We ran r2SCAN on Cu4CaSrSi4 [P4/mmm] and found that its flat-surface solar absorptance is 43 %, its Q_LSP (−ε′/ε″) at 555 nm is 0.00, its optical reflectance for 555 nm light is 35 %, its light transmittance τv of a layer of thickness 10 nm under daylight illumination is 44 %, its 555 nm reflectivity contrast between light polarizations is 3 points and its intermediate principal plasma energy normalized to the largest is 0.88. We ran PET-OMAD-S (machine-learned potential) on ZnPb2STe2 [P-3m1] and found that its lowest zone-center optical phonon frequency (negative if imaginary) is 35.66 1/cm. We ran r2SCAN+rVV10 on AgSnP2Se6 [C2] and found that its atomic volume is 25.3 Å³ per atom. When CoAgS2 [P63/mmc] is calculated with r2SCAN+rVV10, the enthalpy of formation is -0.41 eV/atom. When SnIn3Tl2Ba5 [P-6m2] is calculated with PBEsol with the coupling to phonons, the Sommerfeld constant γ is 16.18 mJ/(mol K²). We ran r2SCAN on Ca2OsH6 [Fm-3m] and found that its enthalpy of formation is -0.71 eV/atom. We ran rev-vdW-DF2 on beta-BiI [C2/m] and found that its crystal density is 6.88 g/cc and its energy relative to competing phases is 16 meV atom⁻¹. We ran r2SCAN on CsRaSn4 [F-43m] and found that its width of the photon-energy interval showing hyperbolic behaviour is 0.00 eV, its C* (CIE L*C*h) is 15, its CIELAB lightness is 84, its red–green coordinate a* is 2, its color coordinate b* is 15 and its lowest principal plasma energy is 5.55 eV. When a freestanding sheet of InSbTe3 [R3m] (3-layer-thick film) is calculated with PBE+D3(BJ), the cleavage energy Ecl is 0.49 J m⁻². We ran PBE0@PBE on dolomite-type SrB2SnO6 and found that its calculated electronic band gap is 6.48 eV. We ran PET-MAD-S 1.6 (machine-learned potential) on ordered Zr0.2Ti0.8N [I4/mmm] and found that its elastic constant C44 is 113.4 GPa. When cubic WLiO3 [Pm-3m] is calculated with r2SCAN, the net spin moment is 0.00 μB per atom. When B6P [R-3m] (+2.4% isotropic strain within the (0001) plane) is calculated with r2SCAN, the strain energy is 15.55 meV atom⁻¹ and the mean in-plane stress σ∥ (positive = tensile) is 12.27 GPa. When Na2S (Fm-3m) is measured, the bulk modulus is 49.4 GPa (antifluorite). When cubic Na2S is calculated with PBE, the K0 is 28 GPa. We ran rSCAN on Y2AsPO8 [I-4m2] and found that its directionally averaged hole effective mass (harmonic mean) is 3.462 m0. We ran PBE+D3(BJ) on T2-MgAl2C2 [P-3m1] (+0.8% biaxial strain in the (11-20) plane) and found that its strain energy is 1.261 meV atom⁻¹ and its mean in-plane stress σ∥ (positive = tensile) is 2.431 GPa. When SrOs2O7 [Cmcm] is calculated with r2SCAN, the maximum magnetic moment on an individual atom is 0.31 μ_B, the magnetisation μ0M is 0.00 T, the absolute spin polarisation at the Fermi level is 0.0 % and the energy gain of the FM state over the most stable alternative spin configuration is -38 meV per magnetic atom. When FeKSb2O5 [C2] is calculated with r2SCAN+U, the net spin moment is 0.00 μB per atom. We ran r2SCAN on AgLi3Cl4 [Cm] and found that its enthalpy of formation is -1.66 eV/atom. We ran r2SCAN+D4 on LiBiO2 [P21/m] and found that its crystal density is 7.34 g/cc. When HgCl·H2O [C2] is calculated with DD-r2SCANH with spin-orbit coupling, the energy by which the lowest direct gap exceeds the band gap with the DD-r2SCANH functional is 0.07 eV. When ordered KCl0.5Br0.5 [P4/mmm] (at 4.5 gigapascals) is calculated with B3LYP, the calculated minimum direct band gap is 6.770 eV. We ran HSE06 on CuLuAsI [P3m1] and found that its calculated electronic band gap is 2.02 eV. Experiment gives unstrained WSe2 (P63/mmc) a static permittivity of 9 (along c). We ran PBE+D3(BJ) on 2H-WSe2 (under uniaxial strain of -4.5% in the [0001] direction) and found that its static dielectric constant is 14.5. When Cu2SbFe3O8 [R-3m] is calculated with r2SCAN, the maximum site-projected spin moment is 4.050 μ_B. When hexagonal close-packed La is calculated with WC, the electronic DOS in a window of about ±0.2 eV centered on the Fermi energy is 1.744 states/eV per atom. When Cu3Na3As2 [R-3m] is calculated with r2SCAN+rVV10, the crystal density is 4.48 g/cc, the energy relative to competing phases is -3 meV atom⁻¹ and the cohesive energy (E_coh) is 3.10 eV/atom. When PdTeS [P21] is calculated with r2SCAN+rVV10, the exfoliation energy is 24.5 meV/Å². When FeTlO2 [I-42d] is calculated with r2SCAN, the electron band mass is 0.88 m0. In experiments on unstrained ZnSe (F-43m), the volume is 22.55 Å³/atom (diffraction). We ran Stillinger-Weber (force field) on zinc-blende ZnSe [F-43m] (-0.8% uniaxial strain along [001]) and found that its atomic volume is 22.7 Å³ per atom. When FeO2H [P213] is calculated with r2SCAN+U, the net spin moment is 0.00 μB per atom. When ordered ZnTe0.25Se0.75 [P-43m] is calculated with MACE-MPA-0 (machine-learned potential), the shear modulus (VRH average) is 23.65 GPa, the VRH Young's modulus is 61.72 GPa, the maximum zone-centre phonon frequency ω_max of the modelled cell is 186.2 1/cm, the energy relative to the composition-weighted average of ZnTe and ZnSe in their F-43m forms is 25.78 meV atom⁻¹, the νH is 0.305 and the polycrystalline longitudinal sound velocity is 4.047 km s⁻¹.